Calculated properties

| formula | symmetry | case | method | V/N [Å³/atom] | expt. |
|---|---|---|---|---|---|
| orthorhombic SiB3 | Imma | - | DFT-r2SCAN | 10.2 | - |
| trigonal Ca3Se2Te | P-3m1 | at 3 GPa | DFT (LDA) | 24.9 | - |
| hexagonal SrPd2In | P63/mmc | +0.5% strain applied along the [11-20] axis | DFT-PBEsol | 23.0 | - |
| tetragonal BaNi2P2 | I4/mmm | +2.4% biaxial strain parallel to (001) | CHGNet 0.3.0 (machine-learned potential) | 18.8 | - |
| Ga4NP2Bi | Pmm2 | - | r2SCAN+D3(BJ)+SOC | 19.9 | - |
| tetragonal YV2Ga2 | I4/mmm | at 15 GPa | HISS | 15.6 | - |
| monoclinic K2PmYO4 | P2/m | - | DFT-r2SCAN | 16.7 | - |
| triclinic InGaAl2B2Sb6 | P1 | - | SevenNet-0 (machine-learned potential) | 26.1 | - |
| tetragonal Tl2OsCl6 | I4/mmm | - | r2SCAN+rVV10 | 25.3 | - |
| tetragonal MoGa | P4/nmm | - | DFT-r2SCAN | 15.2 | - |
| orthorhombic Ta3WMo4Ru4Pt4 | Immm | - | HISS | 14.9 | - |
| orthorhombic Y4Au3Ge | Amm2 | - | DFT-r2SCAN | 23.8 | - |
| KY2Ti2O5S2 | P4/mmm | - | DFT-r2SCAN | 17.0 | volume 17.11 Å³/atom (diffraction) |
| patronite VS4 | C2/c | - | r2SCAN+rVV10 | 21.0 | volume 20.99 Å³/atom (diffraction) |
| γ-Ni2SiO4 | - | - | DFT-HSE06 | 9.3 | volume 9.30 Å³/atom (296 K, diffraction) |
| tetragonal CaY2Zn | P4/mmm | - | DFT-r2SCAN | 30.3 | - |